DFT results

Experiment gives Cs2SO4 (Pnma) a formation enthalpy of -1419 kJ/mol (orthorhombic H1_6, 298 K). When Cs2SO4 in Pnma is calculated with PBE, the formation enthalpy is -1.9 eV atom⁻¹.
When rhombohedral FeLaO3 ([11-20] axis strained uniaxially by +1%) is calculated with PBEsol (remark: doubtful: the cells may differ in a second way, such as a distortion that only some of them made, so their differences needn't come from the stated change), the density of states within about 0.2 eV of the Fermi energy is 0.533 states/eV per atom, the spin polarization near E_F is -63.78 % and the E_strained − E_unstrained is 0.290 meV atom⁻¹.
We ran r2SCAN on B3V in C2/m and found that its electrical resistivity of a square nanowire 8 nm wide at 300 K (r2SCAN, with any SOC correction) is 32.0 μΩ·cm, its τ_Drude (300 K, r2SCAN, SOC-corrected where applicable) is 35.8 fs, its phonon-limited resistivity at 77 K from the Ziman formula (r2SCAN, including any spin-orbit correction) is 0.36 μΩ·cm, its r²SCAN intraband plasma frequency with spin-orbit coupling correction, if any is 3.09 eV, its phonon-limited (1/ρ)(dρ/dT) at T = 300 K is 0.574 % per K and its ratio of worst-direction to best-direction resistivity in r2SCAN, after any SOC correction is 2.95.
We ran r2SCAN on P12Ru19Sm5 in P-62m (remark: metallic, and in good metals electrons carry most of the heat) and found that its ratio of bulk to shear moduli (K/G) is 2.27, its longitudinal sound velocity is 6.10 km s⁻¹, its S-wave velocity V_S is 3.21 km s⁻¹, its Debye velocity is 3.59 km s⁻¹, its characteristic Debye temperature Θ is 433 K and its theoretical minimum κ_L is 1.1 W m⁻¹ K⁻¹.
We ran PBEsol on GaNiPt2 in P4/mmm and found that its lowest zone-centre optic mode frequency (negative when imaginary) is 74.51 cm-1.
Experimentally, BeO (P63mc) has a band gap of 10.6 eV (wurtzite). We ran HLE17 on wurtzite BeO in P63mc (on the r2SCAN structure) and found that its calculated band-gap energy is 8.8 eV.
When CRh3Y in Pm-3m is calculated with r2SCAN with spin–orbit coupling (remark: The undoped crystal's own electrons and holes change the coefficient by 10 μV/K or more up to 10²⁰ per cm³ at 300 K, up to 10²¹ at 600 K and up to 10²¹ at 900 K, and the second set's often at heavier doping and lower temperature too. Those values, of which some even have their sign reversed, hang on the overlap, and on giving electrons and holes the same relaxation time. r2SCAN can close a real gap. HSE06 gives these bands no gap), the intrinsic electrical conductivity divided by the relaxation time at 300 K is 76 ×10¹⁸ per Ω m s, the intrinsic electrical conductivity divided by the relaxation time at 600 K is 78 ×10¹⁸ per Ω m s and the intrinsic electrical conductivity divided by the relaxation time at 900 K is 84 ×10¹⁸ per Ω m s.
When BaPdSn2 in C2/c is calculated with PET-MAD-S 1.6 (machine-learned potential), the total energy with respect to the Cmcm structure is 57.95 meV atom⁻¹.
When Mg2Sn (Fm-3m) is measured, a = 6.765 Å (300 K). We ran r2SCAN+D4 on antifluorite Mg2Sn and found that its a-axis length is 6.737 Å.
We ran PBEsol on CP2Si in P1 and found that its formation enthalpy is 0.2 eV atom⁻¹.
When NiCu3 in Cmmm is calculated with r2SCAN, the absorptive part of the interband relative permittivity at 0.5 eV is 56, the absorptive part of the interband relative permittivity at 0.75 eV is 42, the absorptive part of the interband relative permittivity at 1 eV is 28, the absorptive part of the interband relative permittivity at 1.25 eV is 22, the absorptive part of the interband relative permittivity at 1.5 eV is 17 and the absorptive part of the interband relative permittivity at 2 eV is 14.
We ran r2SCAN with spin–orbit coupling on CrGaMoO6 in P42nm and found that its m_orb(Cr) for M ∥ c is -0.026 μ_B and its orbital moment μ_L of Cr for spins parallel to the a axis is -0.027 μ_B.
When AgBiF4 in I41/amd (+2.4% biaxial strain parallel to (001)) is calculated with HSE06 (remark: without LO-TO splitting), the top zone-centre optical mode is 414 cm-1.
We ran r2SCAN on the (210) surface of MnGa2 in P-1 and found that its γ_surf is 0.9 J/m².
When the Al2Se4Zn (101) surface in I-42m (t_film = 4.9 Å) is calculated with sX-LDA, the surface electron affinity (EA) is 5.1 eV.
When Cd2ZnTe3 in Cc is calculated with r2SCAN+rVV10, the electron eff. mass (4° off the (100) normal) is 0.10 m_e and the effective mass of electrons in the plane perpendicular to that direction is 0.11 m_e.